Calculations on Al4In3GaN8 [Cm] with DFT (PBEsol) (remark: doubtful: it relaxed to a cell whose proportions differ from the given one's by over 8%) yield an energy of formation of -0.8 eV/atom.
Calculations on half-Heusler LiZnAs [F-43m] with r2SCAN+rVV10 yield an energy of formation of -0.6 eV/atom.
Calculations on LiNbOsGe [F4̄3m, #216] with DFT (PBEsol) yield an energy of formation of -0.4 eV/atom.
With r2SCAN meta-GGA, we obtain for In2TeO6 [P42/mnm] an energy of formation of -1.6 eV/atom.
Calculations on CeGdSe₄S₂ [Amm2, #38] with r2SCAN+rVV10 yield an energy of formation of -1.5 eV/atom.
With HSE06 hybrid DFT, we obtain for In₂GeSe [I4̄2d, #122] an energy of formation of -0.3 eV/atom.
With r2SCAN meta-GGA, we obtain for BiScSe₃ [Pnma, #62] an energy of formation of -1.2 eV/atom.
Calculations on Mn4SnO8 [C2/m] with r2SCAN+U yield an energy of formation of -1.9 eV/atom.
With r2SCAN+SOC, we obtain for Sc₃Pt₂Ag₃ [P6̄2m, #189] (remark: doubtful: it includes the strain energy of another functional's geometry) an energy of formation of -0.7 eV/atom.
Calculations on ordered Mg₀.₂₅Hg₀.₇₅S [I4̄2m, #121] with HSE06 hybrid DFT yield an energy of formation of -0.6 eV/atom.
With r2SCAN meta-GGA, we obtain for Y₅Ge₃ [P6₃/mcm, #193] an energy of formation of -0.9 eV/atom. In the lab, Y5Ge3 (P63/mcm) shows a formation enthalpy of -719 kJ/mol (at 298 K).
With r2SCAN+U, we obtain for CaYTi2O6 [Pc] an energy of formation of -3.5 eV/atom.